{"compound": "pyrochroite Mn(OH)2", "space_group": "P-3m1, #164", "method": "r2SCAN+U+rVV10", "largest atomic moment [μB]": 4.29, "magnetisation [T]": 0.00, "lead of parallel spins over the best other order [meV per magnetic atom]": -3, "measured": "ordered moment 4.95 μB (powder, for Mn, low-temperature magnetic structure determination)"}
{"compound": "Mg2Sc2O5", "space_group": "P63/mmc, #194", "system": "[1-100] axis strained uniaxially by -3%", "method": "SevenNet-l3i5 (machine-learned potential)", "volume [Å³/atom]": 12.4}
{"compound": "type-II clathrate Ge", "space_group": "Fd-3m", "method": "r²SCAN", "bulk over shear modulus": 1.43, "longitudinal sound speed [km/s]": 5.09, "transverse sound speed [km/s]": 3.06, "mean sound speed [km/s]": 3.39, "Debye temperature [K]": 340, "minimum lattice thermal conductivity [W/(m K)]": 0.71, "measured": "Ge (cubic, Fd-3m): longitudinal speed of sound 5.295 km/s (0 K), transverse speed of sound 3.2 km/s; Ge (diamond, Fd-3m): Debye temperature 370 K"}
{"compound": "Rb5PdPoO2", "space_group": "P4/mmm, #123", "method": "r2SCAN+rVV10", "distance to the next valence band of its spin [eV]": 0.28}